Simulation summary

* Ag3Pt4Zn in I4/mmm: optPBE-vdW ΔEf -0.1 eV atom⁻¹
* Ag2ZnGeTe4 in No. 82, holes: r2SCAN+SOC (remark: The undoped crystal's own electrons and holes change the coefficient by 10 μV/K or more up to 10¹⁹ per cm³ at 600 K and up to 10¹⁹ at 900 K, and the second set's often at heavier doping and lower temperature too. Those values, of which some even have their sign reversed, hang on the gap, and on giving electrons and holes the same relaxation time. r2SCAN usually makes a gap too narrow. HSE06 gives these bands a gap of 0.72 eV) Seebeck coefficient α for a doping density of 1e+18/cm³ at 300 K 363 μV/K, Seebeck coefficient α for a doping density of 1e+19/cm³ at 300 K 198 μV/K, Seebeck coefficient α for a doping density of 1e+20/cm³ at 300 K 92 μV/K, Seebeck coefficient α for a doping density of 1e+21/cm³ at 300 K 31 μV/K
* BiIn2GaS6 in No. 11: HSE06 calculated band gap 2.7 eV
* KTb2CuS4 in Cmcm: r2SCAN F_vib including zero-point energy at 50 K 32 meV per atom, F_vib including zero-point energy at 100 K 28 meV per atom, F_vib including zero-point energy at 200 K 9 meV per atom, F_vib including zero-point energy at 298 K -21 meV per atom, F_vib including zero-point energy at 600 K -155 meV per atom, F_vib including zero-point energy at 1000 K -391 meV per atom
* K4GaBr7 in C2: r2SCAN+rVV10 ΔEf -1.6 eV atom⁻¹
* C5H3I2N in No. 42, under 1 GPa pressure: rVV10 mean atomic volume 15 Å³ per atom [experiment: C5H3I2N (Fmm2) at ambient pressure: volume 16.30 Å³/atom (148 K, diffraction)]
* La2CoFeO6(10-11) slab in No. 148, terminated by half a layer of LaO over O and Co, from the bulk band edges: r2SCAN+U surface electron affinity 3.1 eV
* BaCa3Zn2 in No. 99: r2SCAN N(EF) 0.73 per eV per atom
* CsDyZnTe3 in No. 63, temp. 300 K: r2SCAN+rVV10 wavenumber below which modes carry 50% of the heat in a polycrystal with 100 nm grains 36 cm^-1, wavenumber below which modes carry 90% of the heat in a polycrystal with 100 nm grains 87 cm^-1
* wurtzite-stannite Cu2CdSnS4: r2SCAN root mean square displacement (RMSD) of Cu along the crystallographic a axis at 298 K 0.135 Å, rms vibrational amplitude of Cu in the b direction at 298 K 0.134 Å, r.m.s. amplitude of thermal vibration of Cu along the c-axis at T = 298 K 0.129 Å, root mean square displacement (RMSD) of Cd along the crystallographic a axis at 298 K 0.121 Å, rms vibrational amplitude of Cd in the b direction at 298 K 0.127 Å, r.m.s. amplitude of thermal vibration of Cd along the c-axis at T = 298 K 0.122 Å
* Sc4SnGeN in Cmcm: r2SCAN principal component of the electric field gradient at the nitrogen site 2.48 ×10²¹ V/m², EFG asymmetry (N) 0.00, magnitude of e²qQ/h at the N site 1.23 MHz, highest N NQR frequency 0.920 MHz
* MgHfN2(10-14) slab in No. 166, terminated by MgHfN2 over MgHfN2: r2SCAN displacement of surface nitrogen atoms away from the middle of the slab -0.02 Å, displacement of surface hafnium atoms away from the middle of the slab -0.07 Å, displacement of surface magnesium atoms away from the middle of the slab -0.04 Å